Calculated properties

HSE06 predicts that SnIn4Te4 (#217) has a theoretical smallest valence-to-conduction band separation at the same k-point of 1.48 eV. r²SCAN+rVV10 predicts that BaTa2Se2S2 (Pmm2) has a theoretical smallest valence-to-conduction band separation at the same k-point of 0.75 eV. HSE06 gives V4MgO10 (#2) a theoretical smallest valence-to-conduction band separation at the same k-point of 2.71 eV. GW (G0W0 from r²SCAN) predicts that rock-salt MgS (Fm-3m) has a theoretical smallest valence-to-conduction band separation at the same k-point of 5.70 eV, a QP renormalization factor Z_VBM of 0.79 and a Z(CBM) of 0.83. HSE06 gives FrS2AtO8 (#12) a theoretical smallest valence-to-conduction band separation at the same k-point of 4.15 eV, a bandgap calculated with spin–orbit coupling (SOC) of 4.04 eV and a theoretical minimum vertical band gap in the presence of SOC of 4.23 eV. HSE06 predicts that Mn2Ca3Si4O14 (#15) has a theoretical smallest valence-to-conduction band separation at the same k-point of 3.79 eV. HSE06 gives KTlMgF4 (I4mm) a theoretical smallest valence-to-conduction band separation at the same k-point of 5.13 eV, a bandgap calculated with spin–orbit coupling (SOC) of 4.88 eV and a theoretical minimum vertical band gap in the presence of SOC of 4.88 eV. HSE06 gives ZnSb2 (I-42d) a theoretical smallest valence-to-conduction band separation at the same k-point of 1.02 eV. HSE06 predicts that 2D layered perovskite Cs3Sb2I9 has a theoretical smallest valence-to-conduction band separation at the same k-point of 2.04 eV. HSE06 gives LiMnIrO6 (C2) a theoretical smallest valence-to-conduction band separation at the same k-point of 0.84 eV. HSE06 gives CrAgCs2S4 (#70) a theoretical smallest valence-to-conduction band separation at the same k-point of 0.98 eV. GW (G0W0 from r²SCAN) gives SrB4O7 (#31) a theoretical smallest valence-to-conduction band separation at the same k-point of 11.23 eV, a QP renormalization factor Z_VBM of 0.82, a Z(CBM) of 0.87, a bandgap calculated with spin–orbit coupling (SOC) of 10.84 eV and a theoretical minimum vertical band gap in the presence of SOC of 11.23 eV. In the lab, SrB4O7 (Pmn21) shows an optical gap of 10.33 eV (orthorhombic Pmn21, optical absorption edge). GW (G0W0 from r²SCAN) gives MgSrBaP2 (#36) a theoretical smallest valence-to-conduction band separation at the same k-point of 2.18 eV, a QP renormalization factor Z_VBM of 0.75, a Z(CBM) of 0.79, a bandgap calculated with spin–orbit coupling (SOC) of 1.98 eV and a theoretical minimum vertical band gap in the presence of SOC of 2.18 eV. HSE06 predicts that AlLiB14 (#74) has a theoretical smallest valence-to-conduction band separation at the same k-point of 2.54 eV and a bandgap calculated with spin–orbit coupling (SOC) of 1.91 eV. Experimentally, it has a band gap of 1.82 eV (orthorhombic, single crystal, 300 K, indirect, optical absorption). HSE06 gives Fe2KCsCl8 (#12) a theoretical smallest valence-to-conduction band separation at the same k-point of 3.71 eV. HSE06 predicts that C14H16CuN2O6 (#14) has a theoretical smallest valence-to-conduction band separation at the same k-point of 4.22 eV.